Q: What does DFT-LDA give for rhombohedral ordered AlP0.5As0.5 (R-3m, no. 166)?
A: The volume is 17 Å³/atom.

Q: What does TPSS give for rhombohedral AlBAs2 (R3m, no. 160) (15 GPa)?
A: The volume is 16 Å³/atom.

Measurements on Ti3O (P-31c) find a volume of 13.72 Å³/atom (diffraction).
Q: What does DFT (r2SCAN) give for orthorhombic Ti3O (Immm, no. 71)?
A: The volume is 14 Å³/atom.

Task: estimate the r2SCAN+rVV10 result for orthorhombic Cs4Au2BiP (Amm2, no. 38).
Answer: volume 38 Å³/atom

Q: What does DFT (r2SCAN) give for rhombohedral KCo3CrS5 (R3m, no. 160)?
A: The volume is 19 Å³/atom.

Q: What does DFT (PBE) give for tetragonal ordered CoS0.5Se0.5 (P-4m2, no. 115)?
A: The volume is 17 Å³/atom.

Task: estimate the hybrid DFT (HSE06) result for rhombohedral Pb2AlSbO6 (R3m, no. 160).
Answer: volume 12 Å³/atom

Task: estimate the DFT (r2SCAN) result for Sr3NdNi4 (R-3m).
Answer: volume 28 Å³/atom